Simulation summary

compound, space group, case, method, result, measured
VMoSb4, Cm, "Nb_{Mo} center, 1 of 6 replaced", r²SCAN, lattice constant a 10.07 Å; lattice constant b 3.630 Å; lattice constant c 8.125 Å; mean distance from the doped site to its 9 nearest neighbours 2.898 Å; change in volume per atom 0.564 %, -
LaH2Br, R-3m, -, HSE06+D3, lattice constant a 4.021 Å; lattice constant c 32.06 Å; density 4.900 g/cm³; mean distance to the nearest neighbour 2.523 Å; shortest distance from H to its first shell of neighbours 2.333 Å; longest distance from H to its first shell of neighbours 2.688 Å, -
AsP3, -, "Se_{As} center in a sheet, 1 of 12 replaced", HSE06, lattice constant a 3.318 Å; lattice constant b 5.815 Å; height between the outermost atoms 1.966 Å; mean distance from the doped site to its 3 nearest neighbours 2.564 Å; change in area per atom 0.209 %, -
MgHg3Te4, I-42m, -, r²SCAN, lattice constant a 6.547 Å; lattice constant c 13.10 Å; density 6.725 g/cm³; mean distance to the nearest neighbour 2.817 Å, -
Al2PAs, P3m1, uniaxially strained by +1.5% along [0001], r²SCAN, lattice constant a 3.922 Å; lattice constant c 6.563 Å; density 3.037 g/cm³; mean distance to the nearest neighbour 2.407 Å; shortest distance from P to its first shell of neighbours 2.397 Å; longest distance from P to its first shell of neighbours 2.399 Å, -
InAl3N2As2, Cm, -, r²SCAN, lattice constant a 12.76 Å; lattice constant b 3.739 Å; lattice constant c 6.280 Å; density 4.568 g/cm³; mean distance to the nearest neighbour 2.066 Å; β of the conventional cell 115.0 °, -
PdNiSn, P-62m, -, r²SCAN, lattice constant a 7.094 Å; lattice constant c 3.216 Å; density 10.09 g/cm³; mean distance to the nearest neighbour 2.596 Å, -
Ti7Cr6, R-3m, -, r²SCAN, lattice constant a 4.794 Å; lattice constant c 27.79 Å; density 5.826 g/cm³; mean distance to the nearest neighbour 2.518 Å, -
Hf2STe3, C2/m, +2% biaxial strain parallel to (100), r²SCAN+D3(BJ), lattice constant a 17.53 Å; lattice constant b 3.959 Å; lattice constant c 13.65 Å; density 6.892 g/cm³; mean distance to the nearest neighbour 2.705 Å; shortest distance from Hf to its first shell of neighbours 2.533 Å, -
MnNi5Ga4, P4/mmm, -, r²SCAN, lattice constant a 2.906 Å; lattice constant c 14.24 Å; density 8.661 g/cm³; mean distance to the nearest neighbour 2.491 Å; shortest distance from Ni to its first shell of neighbours 2.475 Å; longest distance from Ni to its first shell of neighbours 2.952 Å, -
delafossite ScCuO2, R-3m, "In substituting for Sc, 25% In", HSE06, lattice constant a 3.247 Å; lattice constant c 17.14 Å; mean distance from the doped site to its 6 nearest neighbours 2.173 Å; change in volume per atom 2.021 %, -
CsSc(SeO3)2, Pnma, -, PBE, lattice constant a 18.101 Å; lattice constant b 5.680 Å; lattice constant c 7.193 Å, "a = 17.48, b = 5.604, c = 6.992 Å (298 K, diffraction, on the paper's own axes)"
pyrochlore Y2Ti2O7, -, -, r²SCAN+D3, lattice constant a 10.067 Å, "a = 10.095 Å (pyrochlore, X-ray diffraction)"
Co2Ni3Si10, I4/mmm, "Ge_{Si} center (site 1 of 3), 2.5% Ge-doped", r²SCAN, lattice constant a 3.775 Å; lattice constant c 26.79 Å; mean distance from the doped site to its 10 nearest neighbours 2.557 Å; change in volume per atom 0.367 %, -
BaCrF6, R-3m, spin polarization neglected, r²SCAN, lattice constant a 7.343 Å; lattice constant c 7.082 Å; density 4.569 g/cm³; mean distance to the nearest neighbour 1.947 Å, "BaCrF6 (R-3m): a = 7.328, c = 7.137 Å (diffraction)"
Fe7Ni2, -, "(0001)-oriented film, ~7 Å thick ({111} of the parent cubic lattice)", PBEsol, lattice constant a 3.982 Å; mean distance to the nearest neighbour 2.319 Å; height between the outermost atoms 6.141 Å, -
SnTi3C2Se2, P3m1, -, r²SCAN, lattice constant a 3.318 Å; lattice constant c 13.12 Å; density 5.899 g/cm³; mean distance to the nearest neighbour 2.317 Å; shortest distance from Sn to its first shell of neighbours 2.508 Å; longest distance from Sn to its first shell of neighbours 2.508 Å, -
Na2ZnSn2S6, Fdd2, -, r²SCAN+rVV10, lattice constant a 13.008 Å; lattice constant b 23.448 Å; lattice constant c 7.241 Å, "a = 12.951, b = 23.58, c = 7.285 Å (293 K, diffraction, on the paper's own axes)"
infinite-layer LaNiO2, -, -, revPBE, lattice constant a 3.990 Å; lattice constant c 3.406 Å, "a = 3.958, c = 3.363 Å (infinite-layer tetragonal, 300 K, powder XRD)"
YZrN2, R-3m, -, r²SCAN, lattice constant a 3.324 Å; lattice constant c 16.48 Å; density 6.572 g/cm³; mean distance to the nearest neighbour 2.332 Å; shortest distance between two atoms 2.302 Å, -
Hg3Se2Br2, C2/m, -, vdW-DF3-opt2, lattice constant a 17.520 Å; lattice constant b 9.302 Å; lattice constant c 10.000 Å; cell angle β 90.62 degrees, "a = 17.529, b = 9.408, c = 9.775 Å (on the paper's own axes)"
LiCoPO4, C2/c, -, r²SCAN, lattice constant a 5.446 Å; lattice constant b 8.130 Å; lattice constant c 6.178 Å, -
InSiS3, P-31m, +1% biaxial strain parallel to (0001), HSE06+D3, lattice constant a 6.250 Å; lattice constant c 6.674 Å; density 3.517 g/cm³; mean distance to the nearest neighbour 2.243 Å; shortest distance from In to its first shell of neighbours 2.671 Å; longest distance from In to its first shell of neighbours 2.671 Å, -
orthorhombic ZnGeN2, Pna21, "B_{Ge} center, 1 of 8 replaced", r²SCAN, lattice constant a 5.362 Å; lattice constant b 6.354 Å; lattice constant c 5.138 Å; mean distance from the doped site to its 4 nearest neighbours 1.624 Å; change in volume per atom -3.587 %, -